As2S3 [Cm]
functional: vdW-DF-cx
volume: 22.5 Å³ per atom
lab value: As2S3 (P21/c): volume 23.14 Å³/atom (diffraction)

Lu2Se2ClF [Cmcm]
functional: r2SCAN+D4
volume: 24.0 Å³ per atom

LiCuS [P63/mmc]
functional: r2SCAN+rVV10
volume: 14.5 Å³ per atom

LaRh2Ga [Cmcm]
functional: DFT-PBE
volume: 19.2 Å³ per atom

CaCuAs [P63/mmc]
functional: DFT-HSE06
volume: 20.1 Å³ per atom

RaCa(CO3)F2 [P63/mmc]
functional: DFT-PBEsol
volume: 13.8 Å³ per atom

KAgCa2Cl6 [Cmcm]
functional: r2SCAN+rVV10
volume: 26.5 Å³ per atom

Zr3Si [Pm-3m]
functional: DFT-PBEsol
volume: 19.3 Å³ per atom

CsBaSb [Pnma]
functional: DFT-r2SCAN
volume: 48.6 Å³ per atom

B1 BaS
functional: DFT-PBEsol
volume: 31.9 Å³ per atom
lab value: volume 32.58 Å³/atom (diffraction)

Ba3SrFe4O10 [C2]
functional: DFT-r2SCAN
volume: 15.7 Å³ per atom

Pb3ScF9 [R-3]
functional: r2SCAN+rVV10
volume: 15.3 Å³ per atom